Ag3UBr2F6 (space group C2/m, no. 12) by r²SCAN+U => cell volume per atom 20.4 Å³/atom
GeSb2Te4 (space group I-4m2, no. 119) by GAM => cell volume per atom 35.0 Å³/atom
NaFeO2 (space group Pna21) by rev-vdW-DF2 => cell volume per atom 13.5 Å³/atom [experiment: volume 13.60 Å³/atom (diffraction)]
BaCa2Ga2Ge2 (space group Immm) by r2SCAN => cell volume per atom 26.4 Å³/atom
Nb3Te2 (space group I4/mmm, no. 139) by r²SCAN+rVV10 => cell volume per atom 22.6 Å³/atom
Mn5Ga (space group Cmmm, no. 65) by PBEsol => cell volume per atom 11.1 Å³/atom
Hf2Ru2SiGe3 (space group Amm2, no. 38) by PET-OMat-S (machine-learned potential) => cell volume per atom 16.3 Å³/atom
TiRhGe (space group Ima2, no. 46) by r2SCAN => cell volume per atom 14.9 Å³/atom
Ni4Cu (space group I4/m, no. 87) by r2SCAN => cell volume per atom 10.7 Å³/atom
B-Nb2O5 by HSE06 => cell volume per atom 12.0 Å³/atom [experiment: volume 11.91 Å³/atom (diffraction)]
Ta3CoB4 (space group Pmmm, no. 47), spin-paired calculation by r2SCAN => cell volume per atom 10.3 Å³/atom
RbBrF2 (space group R-3m, no. 166) by mBEEF => cell volume per atom 27.4 Å³/atom
SrGa5 (space group P6/mmm, no. 191) by r2SCAN => cell volume per atom 21.0 Å³/atom
NaLaHf2O6 (space group P4/mmm, no. 123) by MACE-MPA-0 (machine-learned potential) => cell volume per atom 13.8 Å³/atom
CdHg2STe2 (space group P3m1, no. 156) by PBEsol => cell volume per atom 31.1 Å³/atom
CuHP2O6 (space group C2/c) by r²SCAN+rVV10 => cell volume per atom 11.4 Å³/atom
Ba4BiSe3 (space group Pm-3m, no. 221) by r²SCAN+rVV10 => cell volume per atom 38.4 Å³/atom
BaNi2HfO6 (space group Pmma) by r²SCAN+U => cell volume per atom 12.1 Å³/atom
MoRuP (space group Pnma, no. 62), spin-paired calculation by r²SCAN+rVV10 => cell volume per atom 13.3 Å³/atom
SeOF2 (space group Pca2_1, no. 29) by r²SCAN+D4 => cell volume per atom 15.7 Å³/atom [experiment: volume 16.44 Å³/atom (diffraction)]
PdNiSn4 (space group P4/mmm, no. 123), under an applied pressure of 6 GPa by r2SCAN => cell volume per atom 20.2 Å³/atom
Ca2PBr (space group R-3m) by r²SCAN+rVV10 => cell volume per atom 26.7 Å³/atom
Nb5Si3 (space group I4/mcm, no. 140), ε_[100] = -1.5%, uniaxial by HSE06 => cell volume per atom 15.8 Å³/atom [experiment: unstrained Nb5Si3 (I4/mcm): volume 16.03 Å³/atom (diffraction)]
orthorhombic Ba2SiO4 (space group Pnma, no. 62) by r2SCAN => cell volume per atom 16.0 Å³/atom [experiment: volume 15.84 Å³/atom (diffraction)]
Ca4Nb2O9 (space group P-3c1, no. 165) by r2SCAN => cell volume per atom 13.4 Å³/atom
Co2RhCl8 (space group C2/m, no. 12) by r²SCAN+U+rVV10 => cell volume per atom 21.7 Å³/atom
NaLuPdO3 (space group C2/m, no. 12) by r2SCAN => cell volume per atom 12.8 Å³/atom
Ni3Te2 (space group Ibam) by r2SCAN => cell volume per atom 16.5 Å³/atom [experiment: Ni3Te2 (P21/m): volume 17.41 Å³/atom (diffraction)]
ZnWO4 (space group P-43m, no. 215) by HSE06 => cell volume per atom 13.3 Å³/atom [experiment: ZnWO4 (P2/c): volume 11.07 Å³/atom (293 K, diffraction)]
ErSBr (space group Pmmn, no. 59) by rVV10 => cell volume per atom 28.8 Å³/atom
TaNbTiSnS8 (space group P-1) by r²SCAN+D3(BJ) => cell volume per atom 20.8 Å³/atom
ThCr2Si2-type BaRu2As2 by r2SCAN => cell volume per atom 21.5 Å³/atom